| formula | space group | system | theory | remark | result | experiment |
|---|---|---|---|---|---|---|
| Y₂CBr₂ | P-3m1, No. 164 | - | optB86b-vdW | - | ρ_calc 4.91 g/cm^3; ΔE vs. competing phases -40 meV per atom | - |
| La₂ThBe₃Si₃ | P6₃/mcm, No. 193 | - | PBEsol, quasi-harmonic to first order | - | PBEsol coefficient of linear thermal expansion (CLTE) at room temperature, averaged over the three axes 7.4 ppm/°C; average linear thermal expansion coefficient from 300 to 1000 K calculated with PBEsol 8.3 ppm/°C; thermodynamic Gruneisen parameter γ_th from PBEsol at room temperature 1.11; α_V B_T (300 K, PBEsol) 2.06 MPa/K | - |
| Ba₂AgS₂Br₂ | I4/mmm, No. 139 | - | PBEsol with the coupling to phonons | - | electronic specific heat coefficient γ 2.03 mJ/(mol K²) | - |
| VSnS₃Se | P2₁/m, No. 11 | two-dimensional crystal, layer count 1 | HSE06 | - | highest spin magnetic moment among all atomic sites 1.157 μ_B | - |
| VPS₃ | C2/m, No. 12 | transition: Néel | r2SCAN linear response | - | linear-response MFA antiferromagnetic transition temperature T_N 905 K; paramagnetic Curie temperature θ_p from linear-response theory -859 K; energy width of the spin-wave dispersion from a linear-response (LR) calculation 178 meV; spin-wave velocity (linear response) 66.2 km s⁻¹ | - |
| TaNbCo₃Cu₃ | P-6m2, No. 187 | (11-20) plane strained biaxially by +1.2% | r2SCAN | - | DOS within ~0.2 eV of E_F 0.765 states/eV per atom; E_strained − E_unstrained 3.806 meV per atom; ⟨σ_∥⟩ (tension positive) 4.138 GPa | - |
| Al₂CCl₂ | R-3m, No. 166 | - | optB86b-vdW | - | ρ_calc 2.67 g/cm^3; ΔE vs. competing phases 197 meV per atom | - |
| LaCl₂F | P6₃/mmc, No. 194 | - | optB86b-vdW | - | cell volume per atom 24 Å3/atom | - |
| AgBa₂ReO₆ | Fm-3m, No. 225 | - | PBE | - | ρ_calc 7.13 g/cm^3; ΔE vs. competing phases 49 meV per atom; cohesive energy 5.26 eV/atom | - |
| BaCaPBr | R3m, No. 160 | - | r2SCAN+rVV10 | - | ΔH_f -1.8 eV/atom | - |
| MAX-phase Mo₂GaC | - | - | PBE | - | net magnetization 0.0 μ_B/atom | - |
| CsRh₃S₆ | P-31m, No. 162 | - | r2SCAN | - | ΔH_f -0.7 eV/atom | - |
| Hg5O4F2 | P-1 | no spin | r2SCAN+D4 | - | ρ_calc 10.29 g/cm^3 | - |
| Ti₃S₂Br₄ | Cm, No. 8 | - | r2SCAN | - | ρ_calc 3.90 g/cm^3; ΔE vs. competing phases 83 meV per atom; cohesive energy 4.26 eV/atom | - |
| CuSi₂P₃ | Cmc2₁, No. 36 | - | HSE06+D3 | - | calculated minimum vertical gap between the valence and conduction bands 1.66 eV; ρ_calc 3.40 g/cm^3; ΔE vs. competing phases 9 meV per atom | - |
| Σ5(310) symmetric tilt grain boundary of Rh doped with Y | - | - | PBE | - | solute segregation energy -2.20 eV per solute; embrittling energy -0.143 eV per solute; E_seg of the least bound solute -2.20 eV; dilation perpendicular to the boundary plane 1.20 Å | - |
| Mg₂TiO₄ | Pnma, No. 62 | - | r2SCAN | - | cell volume per atom 11 Å3/atom | - |
| B1 CaSe | - | under 3 GPa | GW (G0W0@PBE) | - | calculated energy gap 3.4 eV | CaSe (Fm-3m) at ambient pressure: band gap 3.85 eV |
| SrAs | R-3m, No. 166 | - | r2SCAN+rVV10 | the magnetic order is undecided | maximum local magnetic moment 0.21 μ_B; magnetisation μ_0M 0.01 T; abs(P(E_F)) 59 %; lowest energy among non-FM spin configurations, referenced to FM 2 meV per magnetic atom | - |
| B1 SrS | - | (001)-plane biaxial strain: +1.5%, cell clamped out of plane | r2SCAN | - | hole eff. mass (directional harmonic avg.) 0.573 mₑ; E_strained − E_unstrained 4.713 meV per atom; ⟨σ_∥⟩ (tension positive) 1.874 GPa | - |
| Ta₂HfC₃ | I4/mmm, No. 139 | - | MACE-MPA-0 (machine-learned potential) | - | B_0 343 GPa | - |
| NaLiHg₂ | Fm-3m, No. 225 | - | r2SCAN | - | cell volume per atom 22 Å3/atom | - |
| Y2Ti5N8 | P-1 | interstitial He | r2SCAN | - | single-atom helium binding energy in the host -0.69 eV; effective volume of one added helium atom 2.4 Å³; difference in total cell magnetic moment (with minus without one interstitial He atom) 0.00 μ_B | - |
| Mg₄Ir₇As₆ | Im-3m, No. 229 | - | r2SCAN | - | ΔH_f -0.5 eV/atom | - |
| IrSe₂ | P4₂/mnm, No. 136 | - | SevenNet-0 (machine-learned potential) | - | ΔH_f -0.2 eV/atom | - |
| PrRh₂Si₂(001) slab | I4/mmm, No. 139 | - | r2SCAN | - | E_surf 1.5 J/m² | - |
| CuHS | P212121 | - | PBE | - | ρ_calc 3.34 g/cm^3; ΔE vs. competing phases -14 meV per atom; cohesive energy 3.12 eV/atom | - |
| α-Ti | P6₃/mmc, No. 194 | (0001) plane strained biaxially by -3.6% | PET-OMAD-S (machine-learned potential) | - | E_strained − E_unstrained 25.47 meV per atom; ⟨σ_∥⟩ (tension positive) -6.982 GPa | - |
| ZrSCl | Pmmn | - | r2SCAN+rVV10 | - | cell volume per atom 22 Å3/atom | - |
| LaScInN₃ | I4mm, No. 107 | - | PET-MAD-S 1.6 (machine-learned potential) | - | lowest zone-centre optic mode frequency (negative when imaginary) 94.89 cm⁻¹ | - |
| Sc2OsAl | Fm-3m | - | PET-OMAD, quasi-harmonic to first order (on a structure that the potential relaxed and DFT didn't) | - | α_L (directional avg., 300 K, ML potential) 9.2 ppm/°C; average coefficient of linear thermal expansion between 300 and 1000 K from a machine-learned interatomic potential 9.8 ppm/°C; mean Grüneisen constant at room temperature using a machine-learned force field 1.55; MLIP-predicted coefficient of thermal expansion α_a at room temperature 9.2 ppm/°C; linear thermal expansion coefficient along the b axis at room temperature from a machine-learned potential 9.2 ppm/°C; α_c (300 K, MLIP) 9.2 ppm/°C | - |
| NaMnF₄ | Cmm2, No. 35 | - | r2SCAN+U | the magnetic order is undecided | maximum local magnetic moment 3.36 μ_B; magnetisation μ_0M 0.60 T; lowest energy among non-FM spin configurations, referenced to FM 0.0 meV per magnetic atom | NaMnF4 (P21/c): ordered moment 3.52 μB (for Mn, at a low temperature, by neutron diffraction, on a powder) |